Calculated properties

| formula | space group | lab value | method | bulk modulus (K) [GPa] |
|---|---|---|---|---|
| Y5Ga3 | P63/mcm | - | r2SCAN | 59.7 |
| Sr7In3O2 | Cmmm | - | r2SCAN | 40.1 |
| Y4RhIr | C2/c | - | r2SCAN | 65.4 |
| CaSbO3 | R3 | - | r2SCAN | 103 |
| AuSn2SeS3 | R-3m | - | r2SCAN+rVV10 | 39.3 |
| La5NiTe2 | Pbam | - | r2SCAN+rVV10 | 47.5 |
| Ta2Nb3O12 | Pbcn | - | r2SCAN | 65.9 |
| Sr8PtSi2O14 | C2 | - | r2SCAN | 91.1 |
| ScB12C2 | Imma | - | r2SCAN | 244 |
| Y3Sc3NiTe2 | P-62m | - | r2SCAN | 68.3 |
| BiSbOSe2 | P4/nmm | - | r2SCAN+rVV10 | 56.9 |
| Sm2ThS5 | Pnma | - | r2SCAN | 76.6 |
| indium orthotantalate | Pnc2 | InTaO4 (P2/c): bulk modulus = 179 GPa (powder, X-ray diffraction under pressure) | r2SCAN | 181 |
| La5Y7 | C2/m | - | r2SCAN | 31.6 |
| BaSc2Ge3O10 | P21/m | - | r2SCAN | 88.8 |